DFT results

When CaSiO3 (P-1) is measured, the volume is 12.18 Å³/atom (diffraction). cubic CaSiO3 perovskite [Pm-3m, cubic] was studied in rigid-ion Morse (force field), where its cell volume per atom equals 9.7 Å3/atom.

Within r²SCAN, ordered La3In0.75Al0.25 [P4/mmm, tetragonal] is found to have a cell volume per atom of 32.3 Å3/atom.

NiAuSn4 [P4/mmm, tetragonal] was studied in HSE, where its cell volume per atom equals 22.6 Å3/atom.

Sc2InS [R-3m, rhombohedral] (+3% uniaxial strain along [1-100]) was studied in r²SCAN, where its cell volume per atom equals 21.2 Å3/atom.

ordered HgSnSe1.5Te0.5 [Amm2, orthorhombic] was studied in r2SCAN+rVV10, where its cell volume per atom equals 26.9 Å3/atom.

Within HSE, TaPt [Pmma, orthorhombic] is found to have a cell volume per atom of 16.1 Å3/atom.

ZrC12 [Fm-3m, cubic] was studied in TM, where its cell volume per atom equals 7.0 Å3/atom.

Sr2NiAu3Zn4 [Amm2] was studied in AM05, where its cell volume per atom equals 20.0 Å3/atom.

Experimentally, Na2Au (I4/mcm) has a volume of 25.31 Å³/atom (diffraction). Within r²SCAN, Na2Au [Fm-3m, cubic] is found to have a cell volume per atom of 27.7 Å3/atom.

Within r²SCAN, NaRbK2OI2 [I4mm] is found to have a cell volume per atom of 34.3 Å3/atom.

Within r²SCAN, Ac3CmZr4O14 [R-3m, rhombohedral] is found to have a cell volume per atom of 14.8 Å3/atom.

Measurements on HfB2 (P6/mmm) find a volume of 9.90 Å³/atom (diffraction). Within GGA-PBEsol, AlB2-type HfB2 is found to have a cell volume per atom of 9.7 Å3/atom.